Simulation summary

Task: estimate the DFT-r2SCAN result for Zr4ZnCd (P4/nmm) (remark: doubtful: it includes the strain energy of another functional's geometry).
Answer: formation energy -0.2 eV/atom

Task: estimate the DFT-r2SCAN result for intermetallic YCuAl₂ (R3̄m, No. 166).
Answer: formation energy -0.5 eV/atom

Task: estimate the DFT-r2SCAN result for the scandium manganese aluminum germanide ScMn₆AlGe₅ (P6̄m2, No. 187).
Answer: formation energy -0.3 eV/atom

Q: What does r²SCAN+rVV10 give for the molybdenum cadmium indium fluoride MoCdInF₆ (P312, No. 149) (remark: doubtful: it relaxed to a cell whose proportions differ from the given one's by over 8%)?
A: The formation energy is -2.3 eV/atom.

Q: What does DFT-r2SCAN give for CsNbTeO₆ (Imma, No. 74)?
A: The formation energy is -2.1 eV/atom.

Q: What does DFT-HSE06 give for intermetallic Mn₃Ag₂ (I4/mmm, No. 139)?
A: The formation energy is 0.1 eV/atom.

Task: estimate the DFT-r2SCAN result for a statistically disordered mixed crystal of V₀.₂₅In₀.₇₅N (P6₃mc, No. 186).
Answer: formation energy -0.3 eV/atom

Q: What does DFT-r2SCAN give for intermetallic GdPtSn (Pnma, No. 62)?
A: The formation energy is -1.1 eV/atom.

Task: estimate the DFT-r2SCAN result for the thallium bismuth molybdenum oxide TlBiMoO₅ (P1̄, No. 2).
Answer: formation energy -1.6 eV/atom

Task: estimate the DFT-r2SCAN result for the barium lanthanum copper arsenide Ba₃LaCuAs₄ (P2₁/c, No. 14).
Answer: formation energy -1.2 eV/atom

Task: estimate the DFT-r2SCAN result for the holmium iron silicide HoFeSi (P4/nmm, No. 129).
Answer: formation energy -0.6 eV/atom

Task: estimate the DFT-r2SCAN result for the barium neodymium cobalt oxide Ba₂Nd₂Co₄O₁₁ (Pmmm, No. 47).
Answer: formation energy -2.3 eV/atom

Task: estimate the DFT-HSE06 result for ordered Ge₀.₃₇₅Si₀.₆₂₅ (R3m, No. 160).
Answer: formation energy 0.0 eV/atom

Task: estimate the rVV10+SOC result for intermetallic Au₆Ag₂Zn₃ (C2/m, No. 12).
Answer: formation energy -0.1 eV/atom

Q: What does r²SCAN+rVV10 give for C₇H₇N₃O₂S (P1̄, No. 2)?
A: The formation energy is -0.1 eV/atom.

Task: estimate the PET-MAD-S 1.6 (machine-learned potential) result for the lutetium copper zinc arsenide LuCuZnAs₂ (P3m1, No. 156).
Answer: formation energy -0.8 eV/atom

Task: estimate the DFT-PBEsol result for HfWSi₂C₄ (P3m1, No. 156).
Answer: formation energy 0.1 eV/atom

Task: estimate the OFR2 result for intermetallic MgLa₂Y (P4/mmm, No. 123).
Answer: formation energy 0.0 eV/atom

Q: What does DFT-r2SCAN give for the barium palladium tin germanide Ba₂Pd₄Sn₃Ge (P4̄m2, No. 115)?
A: The formation energy is -0.7 eV/atom.

Task: estimate the optB88-vdW result for the niobium tin platinum sulfide NbSnPtS₆ (P3m1, No. 156).
Answer: formation energy -0.7 eV/atom

Task: estimate the BEEF-vdW result for Ti6CoCuRh4 (I4/mmm).
Answer: formation energy -0.6 eV/atom

Task: estimate the DFT (LDA) result for 1T-tantalum disulphide.
Answer: formation energy -1.3 eV/atom
Experiment gives TaS2 (hexagonal) a formation enthalpy of -354 kJ/mol (298 K).

Q: What does DFT-r2SCAN give for the barium tin antimonide Ba₄SnSb (I4₁/amd, No. 141)?
A: The formation energy is -0.9 eV/atom.

Task: estimate the DFT-r2SCAN result for intermetallic HfPt₂Zn (Pmmn, No. 59).
Answer: formation energy -1.0 eV/atom

Q: What does WC give for intermetallic PdCu (R3̄m, No. 166) (remark: doubtful: it includes the strain energy of another functional's geometry)?
A: The formation energy is -0.1 eV/atom.
Experimentally, PdCu (Pm-3m) has a formation enthalpy of -0.131 eV/atom.

Task: estimate the PET-MAD-S 1.6 (machine-learned potential) result for KCd2Hg2Sb3 (R-3m).
Answer: formation energy -0.2 eV/atom

Q: What does RPA@r²SCAN give for scheelite SrWO4 (I41/a) (remark: doubtful: it includes the strain energy of another functional's geometry)?
A: The formation energy is -2.8 eV/atom.
As measured, it has a formation enthalpy of -1639 kJ/mol (298 K, Barin's thermochemical tables).

Task: estimate the DFT-r2SCAN result for the cerium uranium plutonium nitride CeUPu₂N₄ (P2/m, No. 10).
Answer: formation energy -1.6 eV/atom

Q: What does revPBE give for chalcopyrite zinc silicon diarsenide (I4̄2d, No. 122)?
A: The formation energy is -0.2 eV/atom.
Experimentally, it has a formation enthalpy of -92.9 kJ/mol.

Task: estimate the DFT-r2SCAN result for FePd5Pt6 (Immm).
Answer: formation energy -0.1 eV/atom

Task: estimate the SOGGA11 result for the sodium actinium bismuth selenide Na₂AcBiSe₄ (P2/m, No. 10).
Answer: formation energy -1.2 eV/atom

Task: estimate the DFT-PBEsol result for stannic sulfide (Pbcn, No. 60).
Answer: formation energy -0.3 eV/atom
Measurements on SnS2 (P-3m1) find a formation enthalpy of -167.4 kJ/mol (298 K).